Q: What does r²SCAN+D3(BJ) give for Nb2OSe3 [P3m1]?
A: The formation energy is -1.2 eV/atom.

Q: What does r²SCAN with HSE06 band edges give for the Mn_{Zn} defect in BaZnO₂ [P3₁21, trigonal]?
A: The zero phonon line (hole capture at charge 0) is 2.18 eV.

Q: What does r2SCAN give for GdS₂ [P2₁/c, monoclinic]?
A: The mean on site force constant (Gd) is 119 N/m and the mean on site force constant (S) is 117 N/m.

Q: What does r2SCAN give for La₂Rh₂Ir₃B₄ [Fmmm, orthorhombic]?
A: The resistivity times mean free path along worst axis is 55.2 ×10⁻¹⁶ Ω m².

Task: estimate the PBEsol result for MnGa₂S₃O [P1, triclinic].
Answer: net magnetic moment 0.7 μB/atom

Q: What does r2SCAN give for SrGaGe₂ [P3̄m1, trigonal]?
A: The electrons per atom (filled shells, Ge 4p) is 3.2 and the band centre from the Fermi level (filled shells, Ge 4p) is -2.98 eV.

Q: What does r2SCAN give for LaRhIrO₆ [P3̄1c, trigonal] (at 600 kelvin)?
A: The lattice thermal conductivity within one 100 nm grain (a) is 2.5 W/(m K), the lattice thermal conductivity within one 100 nm grain (b) is 2.5 W/(m K) and the lattice thermal conductivity within one 100 nm grain (c) is 1.9 W/(m K).

Task: estimate the rigid-ion Morse (force field) result for MgSiO3 post-perovskite [Cmcm] (at 1.5 GPa).
Answer: volume 9 Å³/atom
When MgSiO3 (Pbca) at ambient pressure is measured, the volume is 10.41 Å³/atom (diffraction).

Q: What does PBEsol give for CoRu₃ [P4/mmm, tetragonal]?
A: The volume is 13 Å³/atom.

Q: What does r2SCAN give for Sr₂RhPdGa₄ [Amm2, orthorhombic]?
A: The interband ε2 (3 eV) is 8.1 and the interband ε2 (5 eV) is 4.6.

Q: What does r2SCAN give for Rb₂Zn₃PtF₁₂ [R3̄m, rhombohedral]?
A: The mean Bader basin volume (Rb) is 29.5 Å³, the mean Bader basin volume (Zn) is 8.6 Å³, the mean Bader basin volume (Pt) is 12.4 Å³ and the mean Bader basin volume (F) is 15.0 Å³.

Q: What does PET-OMAD-S (machine-learned potential) give for MgY₂HfO₆ [R3̄, rhombohedral] (remark: without LO-TO splitting)?
A: The highest zone-center phonon frequency is 680 cm-1.

Task: estimate the HSE06 result for B₅N₃PAs [Imm2, orthorhombic].
Answer: lowest optical phonon at the zone centre (negative if imaginary) 184.2 cm⁻¹

Q: What does r²SCAN shifted to the HSE06 gap give for Li₂MgPd₃O₈ [R3̄m, rhombohedral]?
A: The refractive index at long wavelengths is 2.41, the electronic permittivity is 5.80, the refractive index at 589 nm is 2.55, the birefringence at long wavelengths is 0.186, the birefringence at 589 nm is 0.200 and the Abbe number is 13.

Task: estimate the PBEsol result for ScYTl₂Te₃S [Pm, monoclinic].
Answer: formation energy -1.1 eV/atom

Task: estimate the HSE06 result for C₄H₆O₃S₂ [P2₁/c, monoclinic].
Answer: theoretical least direct gap 4.18 eV and theoretical band gap with spin-orbit coupling 4.18 eV